First-principles data

[DFT-r2SCAN] Mo4 V4 W3 [I4/mmm, no. 139] (remark: metallic, and in good metals electrons carry most of the heat): bulk modulus divided by modulus of rigidity = 2.62, longitudinal speed of sound = 5.77 km/s, transverse sound velocity = 2.90 km/s, average sound speed v_avg = 3.25 km/s, Debye temperature (ΘD) = 395 K, minimum phonon thermal conductivity = 1.1 W/m·K
[r2SCAN+rVV10] Ge-Se-Te glass (31 at.% Se and 19 at.% Te, balance Ge) (remark: a learned potential made the glass; its conductivities tend to be high): glass-limit thermal conductivity at room temperature from Cahill's formula = 0.35 W/m·K, high-T Cahill-Watson-Pohl minimum thermal conductivity = 0.36 W/m·K, longitudinal sound velocity vl = 2.78 km/s, shear wave speed = 1.54 km/s
[DFT-r2SCAN] Hg1 O3 Pb1 [R3̄, no. 148], (112̄0) facet, t_film = 5.8 Å: E_surf = 0.61 J/m²
[r2SCAN+rVV10] Au1 Ba1 Pt1 Sb2 [P2₁/m, no. 11]: resistivity–mean free path product along the worst axis = 41.4 ×10⁻¹⁶ Ω m²
[DFT-HSE06] CsU(AsO4)2 [P-3m1]: computed min. direct gap = 3.93 eV
[r2SCAN+D3(BJ)] As2 C1 Cs1 K1 [C2/m, no. 12], 2/2 SL: average high-frequency dielectric constant = 4.022, orientationally averaged refractive index in the long-wavelength limit = 2.005
[DFT-HSE06] C₄H₁₈Cl₆Hg₃N₂O₂S₂ [P1̄, no. 2]: computed min. direct gap = 4.17 eV, computed electronic band gap Eg with SOC included = 4.03 eV, computed minimum direct band gap with spin-orbit coupling = 4.14 eV
[r2SCAN+rVV10] InBr (indium(I) bromide) [Cmcm, no. 63]: dNN(In–Br) = 2.98 angstrom
[DFT-r2SCAN] Cu1 Ge4 La2 Pt3 [P4̄m2, no. 115]: real permittivity ε′ at 633 nm = -1.3, imaginary part of the dielectric function at 633 nm = 11
[DFT-r2SCAN] Si2 Sr3 [P4/mbm, no. 127]: distance to the convex hull = 83 meV per atom, cohesive energy (E_coh) = 3.36 eV/atom, calculated density = 3.33 g/cc
[PBE0] HfSiO₄ (hafnium silicate) [I4₁/amd, no. 141], fluorine–titanium complex (F_O–Ti_Hf) (remark: the host may rearrange around F_O(-1)): binding energy Eb for F_O¹⁻ + Ti_Hf²⁻ → (F_O–Ti_Hf)³⁻ (isolated defects minus complex) = -0.92 eV
[DFT-PBEsol] Ag1 S1 Se1 Y1 [P3m1, no. 156], +0.5% equibiaxial strain in (0001): computed electronic band gap = 1.53 eV
[r2SCAN+rVV10 with HSE06 band edges] SrCuAs (112̄0)/BaMg₂Bi₂ (0001), lattice match 2: valence band offset Ev(SrCuAs) − Ev(BaMg₂Bi₂) = 0.0861 eV, conduction band offset Ec(SrCuAs) − Ec(BaMg₂Bi₂) = 0.0403 eV
[r2SCAN+rVV10] Cu₂CdGeTe₄ (001) covered by Al (100) (remark: this method failed a lab check: work of separation): work of separation (WoS) = 0.96 J/m²
[r2SCAN+U+rVV10 shifted to the HSE06 gap] MnO₂ (manganese dioxide) [R3̄m, no. 166]: direct-transition absorption onset at α = 1 × 10⁴ cm⁻¹ = 3.52 eV, computed absorption onset relative to the band gap = 0.20 eV, direct-transition absorption onset at α = 10 × 10⁴ cm⁻¹ = 3.85 eV, α at 589 nm (direct transitions only) = 0.00 per μm, ideal solar conversion efficiency of a 0.5 micron thick PV cell without phonon-assisted absorption = 1.1 %
[r2SCAN, corrected for spin-orbit coupling] AgBiP2S6 [P-1] (remark: it relaxed far from the starting structure): E_form = -0.31 eV/atom
[DFT-HSE06] monoclinic HfO2 [P21/c], S on O's site next to interstitial N (remark: S_O–N_i(+3) can rearrange into a lower defect; S_O–N_i(+1) can rearrange into a lower defect; S_O–N_i can rearrange into a lower defect; a level of S_O–N_i may be missing): E(1+/3+) - E_VBM = 1.90 eV, E_CBM - E(1+/3+) = 3.79 eV
[DFT-PBEsol] Ag1 Cu7 [P4/mmm, no. 123], (110) facet, t_film = 3.7 Å: E_surf = 1.65 J/m²
[DFT-r2SCAN] Al1 Cu1 [P2₁3, no. 198]: size of the Al NMR quadrupolar coupling CQ = 4.11 MHz, highest NQR transition frequency for Al = 1.23 MHz
[r2SCAN+rVV10] Bi1 Sb2 [C2/m, no. 12]: E_form = 0.05 eV/atom
[DFT-r2SCAN] SrGa2(P2O7)2 [P-1]: rms displacement u_rms of P along [100] at T = 298 K = 0.064 angstrom, b-axis RMS displacement of P at 298 K = 0.064 angstrom, P c-axis RMS displacement at 298 K = 0.068 angstrom, rms displacement u_rms of O along [100] at T = 298 K = 0.089 angstrom, b-axis RMS displacement of O at 298 K = 0.090 angstrom, O c-axis RMS displacement at 298 K = 0.088 angstrom
[GW (G0W0 from r2SCAN)] weberite-type Sm₃TaO₇ [C222₁, no. 20] (remark: 4f levels left out): computed min. direct gap = 5.99 eV, quasiparticle renormalization factor Z at the VBM = 0.77, QP weight at the CBM = 0.81, computed electronic band gap Eg with SOC included = 5.62 eV, computed minimum direct band gap with spin-orbit coupling = 5.87 eV
[DFT-PBEsol] hexagonal iron germanide: cell volume per atom = 13.8 Å³/atom; vs lab value: FeGe (P213): volume = 12.89 Å³/atom (diffraction)
[r2SCAN with HSE06 band edges] YAs/CdTe (001) (remark: this method failed a lab check: a barrier's change between two contacts on one III–V crystal; this method failed a lab check: a barrier's change between two nitrides or other such compounds on Si or Ge): Ec − EF at the interface = 0.63 eV, EF − Ev at the interface = 0.61 eV